With HSE06 with spin–orbit coupling, we obtain for BaAl2Si2 (Pnma) a undoped Seebeck coefficient (300 K) of 8 μV/K, a undoped Seebeck coefficient (600 K) of -4 μV/K and a undoped Seebeck coefficient (900 K) of -10 μV/K.
With r²SCAN, we obtain for AgAuO2 (P21/c) a calculated least direct gap of 1.09 eV.
With r²SCAN, we obtain for LiCuGa₂Se₃S (No. 8) a mean electron effective mass of 0.17 electron masses.
With r²SCAN+rVV10 with HSE06 band edges, we obtain for 1L-SnSe/1L-In2Se3-tet (remark: this method failed a lab check: barrier for holes) a hole barrier from the lower sheet into the upper of -0.805 eV.
With PBEsol+D3, we obtain for β-cristobalite-type GeO₂ (No. 122) a calculated band gap of 3.97 eV. As measured, GeO2 (rutile, P42/mnm) has an optical gap of 5.35 eV (direct-allowed transition).
Calculations on ZrTiN₂ (No. 123) with r²SCAN yield a superconducting gap of 2.9 meV, a gap spread of 47 %, a London penetration depth of 37 nm, a coherence length of 28 nm, a Sommerfeld coefficient with phonon enhancement of 8.0 mJ/(K² mol of formula units) and a states of both spins at Fermi level of 0.41 per eV per atom.
Calculations on CuGaO₂ (No. 33) with r²SCAN with spin–orbit coupling (remark: The undoped crystal's own electrons and holes change the coefficient by 10 μV/K or more up to 10²⁰ per cm³ at 600 K and up to 10²¹ at 900 K, and the second set's often at heavier doping and lower temperature too. Those values, of which some even have their sign reversed, hang on the gap, and on giving electrons and holes the same relaxation time. r2SCAN usually makes a gap too narrow. HSE06 gives these bands a gap of 1.53 eV; The holes are so heavy that they may hop rather than move in bands, which the calculation assumes) yield a undoped Seebeck coefficient (c, 300 K) of -791 μV/K, a undoped Seebeck coefficient (c, 600 K) of -410 μV/K and a undoped Seebeck coefficient (c, 900 K) of -290 μV/K.
With r²SCAN, we obtain for FeRuP₂ (No. 26) a log moment slope with log volume of 5.50 and a hydrostatic bulk modulus of 189 GPa.
With r²SCAN, we obtain for B1 MgTe a net magnetic moment of 0.00 μB per atom.
With r²SCAN+SOC, we obtain for A15 Ta₃Au (+1% biaxial strain in the (001) plane) a volume of 17.9 Å³ per atom. When unstrained Ta3Au (Pm-3n) is measured, the volume is 17.78 Å³/atom (diffraction).
Calculations on LaAcO2Se (I4mm) with r²SCAN yield a nearest neighbours (La–O) of 2.37 Å, a nearest neighbours (Ac–O) of 2.45 Å and a nearest neighbours (Ac–Se) of 3.49 Å.
With r²SCAN+rVV10 with HSE06 band edges, we obtain for Fm-3m SrF2(111) on I-4 InPS4(100) a valence offset (film less substrate) of -2.06 eV and a conduction offset (film less substrate) of 3.54 eV.
Calculations on BaInCl₃ (No. 11) with r²SCAN+rVV10 yield a band centre from the valence band top (filled shells, Cl 3p) of -2.33 eV.
With r²SCAN, we obtain for PbAc₃Ga₅O₁₄ (No. 150) (at 300 K) a frequency below which heat is carried in 100 nm grains (50%) of 55 cm-1 and a frequency below which heat is carried in 100 nm grains (90%) of 311 cm-1.
With r²SCAN, we obtain for NiRh4Pt5 (Pmmm) a highest NQR line (Ni) of 4.41 MHz.
With r²SCAN+rVV10, we obtain for Cd(NO3)2·4H2O (Fdd2) an energy above hull of 0.0 meV/atom, a cohesive energy of 3.66 eV/atom and a density of 2.69 g/cm³. Measurements on Cd(NO3)2·4H2O (Fdd2) find a density of 2.455 g/cm³ (given as specific gravity).
With r²SCAN+rVV10, we obtain for a (0001) slab of SiAsTe₃ (No. 148) (terminated by 3 Te, with Si beneath, from the bulk band edges) a surface electron affinity of 4.04 eV.
With r²SCAN+rVV10, we obtain for a Fm-3m SrO (100)/Pnma Sb₂S₃ (100) stack a work of separation of 0.453 J/m², a shortest distance across of 2.01 Å and an interface dipole of -1.52 eV.
With PBE+D3, we obtain for alpha-Co (No. 194) a bulk modulus of 234 GPa. Experiment gives it a bulk modulus of 191 GPa (298 K).
Calculations on rock-salt BaO (No. 225) (at 1 GPa) with LC-ωPBE yield a calculated smallest direct gap of 8.474 eV. In the lab, BaO (NaCl type, Fm-3m) at ambient pressure shows a smallest direct gap of 3.98 eV (single crystal, 2 K, direct gap at X point).
Calculations on a (100) slab of La₂Ag₂O₅ (No. 12) (18.4 Å film) with AM05 yield a density of states within about 0.2 eV of the Fermi level of 0.311 states/eV per atom.
Calculations on non-crystalline zirconium tantalum lanthanum oxide (Ta/(Zr+Ta+La) = 0.2, La/(Zr+Ta+La) = 0.17) with r²SCAN+rVV10 (remark: a learned potential made the glass; this method failed its lab check; its conductivities tend to be low) yield a Allen-Feldman thermal conductivity (600 K) of 1.01 W/(m K).
With r²SCAN, we obtain for Li2HgCdF6 (Cm) an electron density of states mass of 0.51 m_e, an effective density of conduction states at 300 K of 9.1e+18 per cm³, a distance to the next conduction band of 3.56 eV, a hole mass of 6.6 m_e, a hole density of states mass of 16 m_e and an effective density of valence states at 300 K of 1.6e+21 per cm³.
Calculations on SiTe (No. 62) with r²SCAN+rVV10 yield a shear modulus of 13 GPa and a Young's modulus of 34 GPa.